Simulation summary

zinc-blende InP (space group F-43m), -1.2% uniaxial strain along [110]
functional: PBEsol
V/N: 25 Å³/atom
measured: unstrained InP (F-43m): volume 25.27 Å³/atom (diffraction)

RbNaNb2O6 (space group P4mm)
functional: r2SCAN
V/N: 14 Å³/atom